[GGA-PBEsol] Ag₂MnSiSe₄ in I4̄, No. 82: computed electronic band gap = 0.91 eV
[r²SCAN+U] MnCrV₄O₁₂ in P1, No. 1: largest sphere-integrated spin magnetic moment = 4.03 μ_B
[r²SCAN with spin–orbit coupling] TeSe in P1, No. 1, free holes (remark: The undoped crystal's own electrons and holes change the coefficient by 10 μV/K or more up to 10¹⁸ per cm³ at 600 K and up to 10¹⁹ at 900 K, and the second set's often at heavier doping and lower temperature too. Those values hang on the gap, and on giving electrons and holes the same relaxation time. r2SCAN usually makes a gap too narrow. HSE06 gives these bands a gap of 0.86 eV): (S²σ/τ)_max at T = 300 K = 29 ×10¹⁰ W/(m K² s), (S²σ/τ)_max at T = 600 K = 72 ×10¹⁰ W/(m K² s), (S²σ/τ)_max at T = 900 K = 110 ×10¹⁰ W/(m K² s)
[r²SCAN] kononovite (NaMg(SO₄)F): shear elastic modulus = 39.5 GPa, E = 99.1 GPa, Poisson coefficient = 0.25, mass per unit volume = 2.95 g/cc, inverse volume compressibility = 65.2 GPa, A_U = 0.69
[r²SCAN] Cr₀.₅Sc₀.₅N in Fm3̄m, No. 225, statistically disordered mixed crystal: alloy mixing energy E_mix = 27.3 meV per atom, regular-solution coefficient of the mixing energy = 0.219 eV per shared site, spin magnetisation per atom = 0.00 μB/atom, mass per unit volume = 5.14 g/cc, (V − V_Vegard)/V_Vegard = 0.1 %
[HSE] Rb₃LiCo₂F₉ in P1̄, No. 2: maximum absolute local magnetic moment on Co (atomic-sphere integration) = 2.94 μ_B, maximum absolute local magnetic moment on F (atomic-sphere integration) = 0.10 μ_B
[r²SCAN with HSE06 band edges] Ti2SnO6 in P-31m, Sn on Ti's site, in the growth that favours it most: formation energy in the 0 charge state with the Fermi level at the valence band maximum = 0.67 eV
[r²SCAN] La₂Ga₂Al in C2/m, No. 12: elastic modulus c44 = 53.9 GPa, elastic modulus c55 = 24.4 GPa, elastic modulus c66 = 40.5 GPa, elastic modulus c15 = -14.7 GPa, elastic modulus c25 = 11.1 GPa, elastic modulus c35 = 1.2 GPa
[HSE] KMo(BO3)2 in R-3: computed direct band gap = 1.87 eV
[r²SCAN+U] Mn₂Fe₃W(PO₄)₆ in R3, No. 146: electric field gradient (EFG) V_zz at tungsten nuclei = -34.4 ×10²¹ V/m², EFG asymmetry (W) = 0.00
[GGA-PBEsol] RhSn₂ in I4/mcm, No. 140, biaxial ε_∥ = +1%, (110) plane: volume per atom = 19.6 Å3/atom; vs measured: unstrained RhSn2 (I4/mcm): volume = 19.25 Å³/atom (diffraction)
[r²SCAN] NbC in P63/mmc: density of states at the Fermi energy = 0.37 per eV per atom
[r²SCAN] Ca₃Ti₂O₇ in Cmc2₁, No. 36: largest squared electromechanical coupling factor for thickness-shear vibration = 14.4 %, largest effective e_31 of a substrate-clamped film = 2.61 C/m², maximum piezoelectric energy-harvesting figure of merit (FOM) = 9.6 GPa
[r²SCAN] BaRh₂GaSn in I4mm, No. 107: electric field gradient (EFG) V_zz at gallium nuclei = 6.88 ×10²¹ V/m², EFG asymmetry (Ga) = 0.00, absolute value of eQV_zz/h at the gallium nucleus = 28.4 MHz, maximum gallium nuclear quadrupole resonance (NQR) frequency = 14.2 MHz, electric field gradient (EFG) V_zz at tin nuclei = 2.97 ×10²¹ V/m², EFG asymmetry (Sn) = 0.00
[r²SCAN] AgAuIn₂O₄ in P6̄m2, No. 187, temperature: 600 K: cutoff frequency for 50% of the phonon heat transport in 100 nm grains = 95 cm⁻¹, cutoff frequency for 90% of the phonon heat transport in 100 nm grains = 205 cm⁻¹
[HSE06 with spin–orbit coupling] AlP₀.₁₂₅As₀.₈₇₅–In₀.₆₂₅Al₀.₃₇₅As₀.₃₇₅P₀.₆₂₅ heterointerface, coherently strained to (001)-oriented GaAs: conduction band discontinuity ΔE_c (positive if higher in In₀.₆₂₅Al₀.₃₇₅As₀.₃₇₅P₀.₆₂₅) = 0.106 eV, valence band discontinuity ΔE_v (positive if higher in AlP0.125As0.875) = -0.242 eV, computed E_g(AlP0.125As0.875) = 1.974 eV, computed E_g(In₀.₆₂₅Al₀.₃₇₅As₀.₃₇₅P₀.₆₂₅) = 1.838 eV
[r²SCAN+rVV10] Ba₂Ca₂Bi₂O in I4/mmm, No. 139, (001) face, Ba termination above Bi: surface energy σ = 0.37 J/m²
[r²SCAN+rVV10] Cs₃GaPu₂Br₉ in P3̄m1, No. 164: formation energy from the elements = -1.79 eV/atom
[r²SCAN] Ni₂RhCu in P4/mmm, No. 123: unscreened Drude plasma energy = 6.24 eV, minimum Drude plasma frequency over polarization directions = 5.83 eV, −Re(ε)/Im(ε) at a wavelength of 633 nm = 0.80, solar absorptivity of the opaque material = 26 %, fraction of daylight transmitted by a 10-nm-thick film = 19 %, spectral width of the indefinite-permittivity range = 0.00 eV
[r²SCAN] BeP2 in P21/c, at 600 K: cubic anharmonicity of the forces at classical thermal amplitudes as a percentage of the harmonic term = 19, 4ph percentage of the scattering rate of heat-carrying modes = 9, percentage contribution of tunneling to thermal conductivity = 1
[r²SCAN] PdPt₇ in Fm3̄m, No. 225: shear elastic modulus = 59.6 GPa, E = 166 GPa, Poisson coefficient = 0.39, mass per unit volume = 20.1 g/cc, inverse volume compressibility = 254 GPa
[r²SCAN+rVV10] MnGaSe₃ in Cmc2₁, No. 36, temperature: 300 K: median heat-carrier MFP = 23 nm, median v_g of heat-carrying phonons = 1.7 km/s, median lifetime of heat-carrying phonons = 14 ps
[r²SCAN with spin–orbit coupling] Tl₃SbS₄ in P1̄, No. 2: intrinsic Seebeck coefficient at 900 K = -356 μV/K
[r²SCAN] Cu5ZnAl2 in P4/mmm: interband part of Im ε(ω) at a photon energy of 0.5 eV = 19, interband part of Im ε(ω) at a photon energy of 0.75 eV = 4.4, interband part of Im ε(ω) at a photon energy of 1 eV = 1.8, interband part of Im ε(ω) at a photon energy of 1.25 eV = 1.0, interband part of Im ε(ω) at a photon energy of 1.5 eV = 0.80, interband part of Im ε(ω) at a photon energy of 2 eV = 2.1